{"formula": "hexagonal LaNiBi", "sg": "P6_3/mmc", "case": "in the LaNiSb lattice", "xc": "DFT-LDA", "magnetic moment [μB per atom]": 0.0}
{"formula": "monoclinic Ag2HgSiTeS3", "sg": "Cm", "xc": "r²SCAN+rVV10", "magnetic moment [μB per atom]": 0.0}
{"formula": "cubic Ba2MnZrO6", "sg": "Fm-3m", "xc": "r²SCAN+U", "magnetic moment [μB per atom]": 0.0}
{"formula": "tetragonal TiCu4Zn5", "sg": "P4/mmm", "xc": "r2SCAN meta-GGA", "magnetic moment [μB per atom]": 0.0}
{"formula": "tetragonal Zr4NiZn", "sg": "P4/mcc", "xc": "r2SCAN meta-GGA", "magnetic moment [μB per atom]": 0.0}
{"formula": "monoclinic PbGdAgS3", "sg": "C2/m", "xc": "r2SCAN meta-GGA", "magnetic moment [μB per atom]": 0.0}
{"formula": "tetragonal FeNbO4", "sg": "I-4m2", "xc": "r²SCAN+U", "magnetic moment [μB per atom]": 0.0}
{"formula": "CsOsBr6", "sg": "R-3m", "xc": "BLYP", "magnetic moment [μB per atom]": 0.4}
{"formula": "tetragonal RbSbV2O6", "sg": "I-42m", "xc": "DFT (PBEsol)", "magnetic moment [μB per atom]": 0.1}
{"formula": "cubic perovskite BaRuO3", "sg": "Pm-3m", "observed": "saturation moment per atom = 0.16 μB (3C cubic perovskite)", "xc": "PBEsol+SOC", "magnetic moment [μB per atom]": 0.3}
{"formula": "orthorhombic NbOsB", "sg": "Pbam", "xc": "r2SCAN meta-GGA", "magnetic moment [μB per atom]": 0.0}
{"formula": "monoclinic C10H24N2NiO6", "sg": "C2", "xc": "rVV10", "magnetic moment [μB per atom]": 0.0}
{"formula": "tetragonal ScZrRhAu", "sg": "P4mm", "xc": "r2SCAN meta-GGA", "magnetic moment [μB per atom]": 0.0}
{"formula": "monoclinic Fe4Ti2O9", "sg": "C2/c", "xc": "r²SCAN+U", "magnetic moment [μB per atom]": 0.0}
{"formula": "orthorhombic Zr5N6", "sg": "Cmcm", "xc": "r2SCAN meta-GGA", "magnetic moment [μB per atom]": 0.0}
{"formula": "hexagonal Ta2Ti2MoP5", "sg": "P-6m2", "xc": "AM05", "magnetic moment [μB per atom]": 0.0}